Simulation summary

crystal	symmetry	case	functional	result	experiment
MgCo2Ga3	Cmcm, no. 63	-	r2SCAN	net moment 0.00 μB/atom	-
BaLaMgTaO6	F-43m, no. 216	-	r2SCAN	electron density of states mass 14 m_e; effective density of conduction states at 300 K 1.3e+21 per cm³; distance to the next conduction band 0.02 eV; hole mass 2.1 m_e; hole density of states mass 7.4 m_e; effective density of valence states at 300 K 5e+20 per cm³	-
InHf4N3	P63/mmc, no. 194	-	r2SCAN	electrons per atom (filled shells, N 2p) 4.1; band centre from the Fermi level (filled shells, N 2p) -6.06 eV	-
cubic vacancy-ordered double perovskite rubidium hexaiodotellurate(IV)	-	lattice parameters and atomic positions from r2SCAN+rVV10	DD-RSH-CAM with spin-orbit coupling	computed least direct gap 2.34 eV	-
CaYCu4Si4	P4/mmm, no. 123	-	r2SCAN	bulk modulus 113 GPa	-
Rb3U3Ge2O13(10-10) slab	P-62c, no. 190	-	r²SCAN+U	adsorption energy of H2O on a metal or metalloid ion -0.66 eV; adsorption energy of CO on a metal or metalloid ion -0.28 eV; adsorption energy of CO on a metal or metalloid ion less that of H2O 0.37 eV	-
C6H18MnN4Se3Sn	P-1	119Sn Mössbauer spectrum	r²SCAN+rVV10	isomer shift against CaSnO3 or SnO2 (Sn) 1.55 mm/s; quadrupole splitting (Sn) 1.04 mm/s; field gradient Vzz (Sn) -11.0 ×10²¹ V/m²; field gradient's asymmetry (Sn) 0.96	-
AgSbO3	Fd-3m	-	RPBE	computed band gap 0.00 eV	band gap 2.3 eV (powder, spectroscopic ellipsometry)
GdHIF	R-3m	-	r²SCAN+rVV10	energy of formation -2.26 eV/atom	-
tetragonal LiOH(001) on top of tetragonal Sr4P2O(001)	-	-	r²SCAN+rVV10 with HSE06 band edges	valence offset (film less substrate) -3.76 eV; conduction offset (film less substrate) 0.524 eV	-
Y3Te4	Pbam	-	r²SCAN+rVV10	permittivity at 633 nm (ε1) 7.5; permittivity at 633 nm (ε2) 1.3	-
In2Sn2S3	C2/c, no. 15	-	r²SCAN+rVV10	reflectance (450 nm) 50 %; reflectance (550 nm) 48 %; reflectance (633 nm) 47 %; reflectance (650 nm) 47 %	-